Calculated properties

[r2SCAN meta-GGA] Zn8Ga (space group I4/mmm, No. 139): ρλ along the worst axis = 7.21 ×10⁻¹⁶ Ω m²
[r2SCAN+rVV10] amorphous Hf74Ta18Ge8 oxide (remark: a learned potential made the glass): density = 8.67 g/cm^3
[r2SCAN with spin–orbit coupling] Hf5Fe4Rh (space group P4/mmm, No. 123): orbital magnetic moment of rhodium with spins along c = 0.006 Bohr magnetons, m_orb(Rh) for M ∥ a = 0.002 Bohr magnetons
[r2SCAN meta-GGA] LiEuAsS3 (space group P21/c, No. 14): reflectance (λ = 450 nm) = 26 %, reflectance (λ = 550 nm) = 21 %, reflectance (λ = 633 nm) = 20 %, reflectance (λ = 650 nm) = 20 %
[r2SCAN meta-GGA] Gd2HfO5 (space group Cmcm, No. 63): energy above hull (E_hull) = 55 meV/atom, atomization energy per atom = 7.30 eV per atom, density = 7.42 g/cm^3, formation energy E_f calculated with spin–orbit coupling (SOC) = -3.725 eV per atom
[r2SCAN with HSE06 band edges] RbDyO2 (space group R-3m, No. 166), N replacing O (N_O) (remark: 4f levels left out): transition level ε(+1/0) measured from the VBM = 1.41 eV, transition level ε(+1/0) measured down from the CBM = 3.67 eV
[r2SCAN+rVV10 with HSE06 band edges] ZnTe(110)/TlInTe2(110) interface: barrier height for holes going from ZnTe to TlInTe2 = -0.214 eV, barrier height for electrons going from TlInTe2 to ZnTe = 0.907 eV
[r2SCAN with HSE06 band edges] Sn5W8O22 (space group P63/m, No. 176), S replacing O (S_O), 2a site at (0, 0, 0.25): unpaired-electron count n_unp at a net charge of +2 = 0.00, unpaired-electron count n_unp at a net charge of +1 = 1, unpaired-electron count n_unp at a net charge of 0 = 0.00
[MACE-MPA-0 (machine-learned potential)] ordered NdP0.5Sb0.5 (space group P4/mmm, No. 123) (remark: not the ground state): lowest zone-center optical phonon frequency (negative if imaginary) = 55.08 cm-1
[r2SCAN+rVV10] Cd2SnCl8 (space group I-42m, No. 121): hole effective mass in the ab plane = 2.9 mₑ, hole effective mass along c = 7.8 mₑ
[r2SCAN meta-GGA] NbWMo4 (space group C2/m): mean Bader atomic volume of niobium = 14.3 Å³, mean Bader atomic volume of tungsten = 17.3 Å³, mean Bader atomic volume of molybdenum = 16.1 Å³
[PET-OMat-S (machine-learned potential)] TaZn (space group P4/nmm) (remark: without LO-TO splitting): highest optical phonon frequency at Γ = 189 cm-1
[r2SCAN+rVV10 shifted to the HSE06 gap] ZrTe2Br2 (space group C2/m, No. 12): refractive index at 589 nm for light polarized at 52° to a = 3.07, RI at 589 nm (along b) = 3.34, n(589 nm) at 28° from c = 5.48
[PBEsol+DMFT] Mo2Al3 (space group I4/mmm, No. 139), 4.5 GPa: max. long-lived d moment (PM state) = 0.095 Bohr magnetons, largest instantaneous d-shell magnetic moment = 1.736 Bohr magnetons, quasiparticle mass renormalization = 1.105
[r2SCAN+rVV10] LaGaI (space group P-3m1, No. 164): smallest gallium–gallium separation d_min = 2.58 Å, La–Ga nearest-neighbor distance = 3.09 Å, La–I nearest-neighbor distance = 3.28 Å
[r2SCAN meta-GGA] Ir7Si (space group Fm-3m, No. 225): colour parameter L* = 85, a* value = 1, b* (CIELAB color) = -2, colour coordinate C* (CIELAB) = 2
[r2SCAN meta-GGA] U6Mn (space group I4/mcm): saturation magnetisation μ_0M_s = 0.16 T, spin polarization ratio at the Fermi level = -3 %
[r2SCAN meta-GGA] LuCd2 (space group P6/mmm): atomic volume = 23.1 Å3/atom
[r2SCAN meta-GGA] cubic perovskite strontium titanate: atomic volume = 11.9 Å3/atom; vs lab value: volume = 11.91 Å³/atom (diffraction)
[r2SCAN with HSE06 band edges] CdGa4As4Se (space group R3m, No. 160), O replacing As (O_As), under growth conditions most conducive to the defect, on the 3a site at (0, 0, 0.05): midgap formation energy = 2.01 eV
[r2SCAN with spin–orbit coupling] C10H24GaN3 (space group P-1, No. 2): spin splitting of the valence band = 0.00 meV, linear spin-splitting coefficient for holes = 0.00 eV Å, spin splitting of the conduction band = 0.00 meV, spin-splitting coefficient α_CB = 0.00 eV Å
[r2SCAN+U] FeNbO3F (space group P21/m, No. 11): energy separation to the next valence band of the same spin = 0.00 eV
[r2SCAN meta-GGA] TiTa3Al2C2 (space group P3m1, No. 156): carbon 2p occupation number per atom = 3.3, centroid of the occupied C 2p PDOS (E_F = 0) = -4.75 eV
[r2SCAN meta-GGA] NbNi5Pt6 (space group Cmmm, No. 65): D(E_F) = 0.80 per eV per atom
[r2SCAN+U] Cs2RbPuCl6 (space group P21/c, No. 14): zz component of the Cs electric-field-gradient tensor in its principal axis system = -2.75 ×10²¹ V/m², η of the EFG at Cs = 0.22, Cs quadrupolar coupling constant C_Q (absolute value) = 0.228 MHz, highest-frequency Cs NQR line = 0.049 MHz, zz component of the Rb electric-field-gradient tensor in its principal axis system = 0.95 ×10²¹ V/m², η of the EFG at Rb = 0.20
[r2SCAN+rVV10] La6Si2BiTe3 (space group C2/m, No. 12): optical absorption per unit volume of a small spherical particle in water between 400 and 700 nm = 12 μm²/μm³, optical absorption per unit volume of a small spherical particle in water between 700 and 1350 nm = 5.4 μm²/μm³
[r2SCAN meta-GGA] Y6MnSn2 (space group P-62m, No. 189): slope of ln(magnetic moment) vs. ln(volume) = 0.29, B = 55.4 GPa
[r2SCAN meta-GGA] NiRhB (space group C2/m, No. 12): colour parameter L* = 78, a* value = 1, b* (CIELAB color) = 6, colour coordinate C* (CIELAB) = 6
[r2SCAN meta-GGA] Hf2MoC3 (space group P-3m1): net magnetization = 0.00 μ_B/atom
[r2SCAN meta-GGA] HgRu2O6 (space group P-31m, No. 162): zz component of the Ru electric-field-gradient tensor in its principal axis system = 3.66 ×10²¹ V/m², η of the EFG at Ru = 0.58, Ru quadrupolar coupling constant C_Q (absolute value) = 40.7 MHz, highest-frequency Ru NQR line = 11.5 MHz, zz component of the O electric-field-gradient tensor in its principal axis system = -6.64 ×10²¹ V/m², η of the EFG at O = 0.30
[DD-RSH-CAM] ordered Mg0.5Cd0.25Zn0.25Se (space group I-42m, No. 121), N replacing Se (N_Se): transition level ε(+2/+1) measured from the VBM = 0.33 eV, transition level ε(+2/+1) measured down from the CBM = 3.13 eV, transition level ε(+1/−1) measured from the VBM = 1.05 eV, transition level ε(+1/−1) measured down from the CBM = 2.41 eV
[r2SCAN meta-GGA] ordered Cd0.8Hg0.2Se0.2Te0.8 (space group Cm, No. 8), neutral Cd monovacancy (V_Cd) (next to 1 Se and 3 Te), 30 atoms per supercell: average outward movement of the atoms coordinating the defect site = -0.227 Å, maximum host-atom displacement = 0.264 Å